First-principles data

## Sr2FeO3Br (space group P4/nmm)
r²SCAN+U+rVV10 results
shear modulus: 39.8 GPa
Young's modulus: 96.8 GPa
negative ratio of transverse to axial strain: 0.22
mass density: 5.10 g/cm3
bulk modulus (K): 44.9 GPa
Ranganathan–Ostoja-Starzewski anisotropy index: 1.8

## Au₃Sn (space group No. 59)
PBEsol results
volume: 18.5 Å³/atom

## sodium strontium orthoborate (NaSrBO₃) (space group No. 14)
r2SCAN results
minimum boron–oxygen bond distance d_min: 1.38 Å
minimum sodium–oxygen bond distance d_min: 2.28 Å
minimum strontium–oxygen bond distance d_min: 2.59 Å

## trigonal trimagnesium diantimonide, +0.5% strain applied along the [0001] axis
PBEsol+D3 results
volume: 25.2 Å³/atom
expt.: unstrained Mg3Sb2 (P-3m1): volume = 26.18 Å³/atom (diffraction)

## Mg4AgSn (space group C2/c)
r2SCAN results
elastic stiffness C46: -2.3 GPa

## C20H28N2O10 (space group P-1)
r²SCAN+rVV10 results
N-site V_zz: -6.32 ×10²¹ V/m²
EFG asymmetry (N): 0.30
N NQCC (absolute value): 3.12 MHz
highest-frequency N NQR line: 2.58 MHz

## ScPd₂Au₈ (space group No. 12)
r2SCAN results
interband imaginary permittivity ε″ at 0.5 eV: 94
interband imaginary permittivity ε″ at 0.75 eV: 49
interband imaginary permittivity ε″ at 1 eV: 30
interband imaginary permittivity ε″ at 1.25 eV: 28
interband imaginary permittivity ε″ at 1.5 eV: 26
interband imaginary permittivity ε″ at 2 eV: 20

## Sr2SnO4 (space group P42/ncm)
r2SCAN results
average phonon frequency of the Sr atoms: 137 cm^-1
average phonon frequency of the Sn atoms: 226 cm^-1
average phonon frequency of the O atoms: 376 cm^-1